First-principles data

double perovskite Ca₂AlTaO₆, ion: Mn2+, site: Ca by a hybrid's calculation of manganese's light (HSE06 ΔSCF on r2SCAN+U's structure, scaled to measurement) => energy of Mn²⁺'s emission 2.04 eV
silver magnesium indium sulfide (AgMg₂InS₄) [No. 31] by a hybrid's calculation of manganese's light (HSE06 ΔSCF on r2SCAN+U's structure, scaled to measurement) => energy of Mn²⁺'s emission 2.121 eV
Zn(BF₄)F [No. 15] by a hybrid's calculation of manganese's light (HSE06 ΔSCF on r2SCAN+U's structure, scaled to measurement) => energy of Mn²⁺'s emission 2.167 eV
Ca₄Pb₄Mg₄W₃TeO₂₄ [No. 1] by a hybrid's calculation of manganese's light (HSE06 ΔSCF on r2SCAN+U's structure, scaled to measurement) => energy of Mn²⁺'s emission 1.55 eV